Calculated properties

[DFT-PBEsol] In2NBi (space group P3m1) (remark: doubtful: it relaxed to a cell whose proportions differ from the given one's by over 8%): electronic DOS in a window of about ±0.2 eV centered on the Fermi energy = 0.433 states/eV per atom
[DFT-PBEsol] SnTiHf (space group I4mm): room-temperature resistivity = 57 micro-ohm cm
[r2SCAN+rVV10] Nd3S2Br5 (space group Pnma): NN Nd–S separation = 2.79 Å, NN Nd–Br separation = 2.97 Å
[r2SCAN-L] Pd2B (space group Pnnm): electronic DOS in a window of about ±0.2 eV centered on the Fermi energy = 0.281 states/eV per atom
[DFT-PBEsol] Al2GaN2P (space group Cm), -1.2% (100) biaxial strain: volume = 13 Å3/atom
[hybrid DFT (HSE06)] AlPS4 (space group P-42c), P 2p3/2 core level: core-level-to-VBM binding energy difference = 130.92 eV
[r2SCAN+rVV10] AuGeF6 (space group P-1): E_above_hull = 0.0 meV/atom, E_coh = 3.66 eV atom⁻¹, ρ_calc = 6.20 g/cm³, formation energy per atom including spin-orbit coupling = -2.013 eV atom⁻¹
[DFT-PBEsol] Sr3CaH8 (space group I4/mmm) (remark: doubtful: the gap is so narrow that the bands may be inverted): electron band mass = 0.49 m0
[r2SCAN + spin-orbit coupling] CaMoN3 (space group C2/m), holes (remark: The undoped crystal's own electrons and holes change the coefficient by 10 μV/K or more up to 10¹⁹ per cm³ at 900 K, and the second set's often at heavier doping and lower temperature too. Those values hang on the gap, and on giving electrons and holes the same relaxation time. r2SCAN usually makes a gap too narrow. HSE06 gives these bands a gap of 1.73 eV): thermopower at 900 K for a doping level of 1e+18 cm⁻³ = 282 uV/K, thermopower at 900 K for a doping level of 1e+19 cm⁻³ = 598 uV/K, thermopower at 900 K for a doping level of 1e+20 cm⁻³ = 429 uV/K, thermopower at 900 K for a doping level of 1e+21 cm⁻³ = 227 uV/K
[hybrid DFT (HSE06)] InAu4Pd (100) (space group C2/m), slab thickness = 8.7 Å (remark: doubtful): electronic DOS in a window of about ±0.2 eV centered on the Fermi energy = 0.442 states/eV per atom
[DFT (r2SCAN)] CsTl2C2O6 (space group P-1): average QTAIM charge of Cs = 0.91 e, average QTAIM charge of Tl = 0.95 e, average QTAIM charge of C = 2.33 e, average QTAIM charge of O = -1.25 e
[hybrid DFT (HSE06)] Pb3Li14K2O14 (space group Immm): theoretical band-gap energy = 3.4 eV
[r2SCAN + spin-orbit coupling] Y6UO12 (space group R-3), electrons (remark: The electrons are so heavy that they may hop rather than move in bands, which the calculation assumes): thermopower at 900 K for a doping level of 1e+18 cm⁻³ = -763 uV/K, thermopower at 900 K for a doping level of 1e+19 cm⁻³ = -566 uV/K, thermopower at 900 K for a doping level of 1e+20 cm⁻³ = -367 uV/K, thermopower at 900 K for a doping level of 1e+21 cm⁻³ = -157 uV/K
[DFT (r2SCAN)] NbRu2Si (space group P4/mmm) (remark: metallic, and in good metals electrons carry most of the heat): K/G = 2.50, longitudinal sound velocity = 6.54 km/s, vt = 3.34 km/s, Debye-averaged speed of sound = 3.74 km/s, θ_Debye = 462 K, minimum lattice thermal conductivity = 1.3 W/(m·K)
[DFT (LDA)] Na2BaSiS3Se (space group P1): theoretical lowest direct band-gap energy E_dir = 2.647 eV
[hybrid DFT (HSE06)] AlIn3As4 (space group P3m1), -0.75% (0001) biaxial strain: frequency of the lowest Γ-point optical mode (negative values denote imaginary frequencies) = 39.00 cm-1
[DFT (r2SCAN)] Al2ZnIr3 (space group P4/mmm): elastic stiffness C11 = 410 GPa, elastic stiffness C12 = 165 GPa, elastic stiffness C13 = 167 GPa, elastic stiffness C33 = 390 GPa, elastic stiffness C44 = 141 GPa, elastic stiffness C66 = 140 GPa
[DFT (r2SCAN)] In3Pd4La (space group R-3m): La 5d PDOS per atom integrated over occupied states = 1.9, centroid of the occupied La 5d PDOS (EF = 0) = -2.06 eV, La 4f PDOS per atom integrated over occupied states = 0.2, centroid of the occupied La 4f PDOS (EF = 0) = -1.87 eV, Pd 4d PDOS per atom integrated over occupied states = 9.3, centroid of the occupied Pd 4d PDOS (EF = 0) = -3.15 eV
[hybrid DFT (HSE06)] Sr2Fe2OS2Cl2 (space group I4/mmm), -2% uniaxial strain along [001] (remark: doubtful): theoretical band-gap energy = 1.7 eV
[DFT (LDA)] epsilon-FeSi (space group P213) (remark: without LO-TO splitting): highest Γ-point phonon frequency = 489 cm-1 [experiment: highest zone-centre phonon = 454 cm⁻¹ (cubic B20, single crystal, 4 K, far-infrared reflectivity)]
[DFT (r2SCAN)] beta-Si3N4: average linear TEC at T = 200 K = 0.3 10⁻⁶/K, average linear TEC at room temperature = 1.1 10⁻⁶/K, average linear TEC at T = 400 K = 1.8 10⁻⁶/K, average linear TEC at T = 500 K = 2.3 10⁻⁶/K, average linear TEC at T = 700 K = 2.9 10⁻⁶/K, average linear TEC at T = 1000 K = 3.3 10⁻⁶/K [experiment: linear thermal expansion coefficient = 3.2 10⁻⁶/K (ceramic, hot-pressed sintered body)]
[r2SCAN+rVV10] Cu2RbICl2 (space group P21/m): electron band mass = 0.42 m0
[r2SCAN with HSE06 band edges] Y3InO6 (space group R-3), Mg on In's site, site 3a at 0 0 0: zero-phonon line for electron capture in charge state 0 = 4.13 eV, Franck-Condon shift dFC for capture of an electron by a center of charge 0 = 1.11 eV, average phonon energy ⟨ħω⟩ for electron trapping at a defect of charge 0 = 54 meV, lower bound on the Huang–Rhys factor S for electron capture in charge state 0 = 20.6, classical nonradiative multiphonon (NMP) barrier for electron capture in charge state 0 = 2.06 eV, photoluminescence peak energy for radiative recombination of a conduction-band electron with the defect in charge state 0 = 3.02 eV
[hybrid DFT (HSE06)] Ba3As2S7 (space group C2/c): theoretical band-gap energy = 3.0 eV
[DFT (LDA)] Pt5Rh3 (space group I4/mmm): electronic DOS in a window of about ±0.4 eV centered on the Fermi energy = 1.604 states/eV per atom
[DFT (r2SCAN)] ReNbSi (101) (space group Ima2), top layer 2 Si, then 2 Nb: WF = 4.5 eV
[r2SCAN+DMFT at 600 K with a fixed double counting] RuMnAs4 (space group P2/m): relative DMFT spectral weight of the magnetic ions at the poorer gap edge (taken as 0 for no gap or a gap set by a wide band) = 0.00 %
[DFT (r2SCAN)] PbHgEu (space group P63mc): DOS(EF) = 0.17 per eV per atom
[DFT (r2SCAN)] FeLa3SiS7 (space group P63): NN Si–S separation = 2.10 Å, NN Fe–S separation = 2.55 Å, NN La–S separation = 2.84 Å
[hybrid DFT (HSE06)] C20H17NO (space group P-1): theoretical band-gap energy = 4.0 eV
[r2SCAN+rVV10] GaGeSe3 (space group P-31m), temperature: 300 K: median heat-carrier speed in the most thermally conductive direction = 2.2 km/s, τ_median of heat carriers along the axis of largest κ = 7.6 ps
[SevenNet-l3i5 (machine-learned potential)] rhombohedral NbKO3: frequency of the lowest Γ-point optical mode (negative values denote imaginary frequencies) = 165.5 cm-1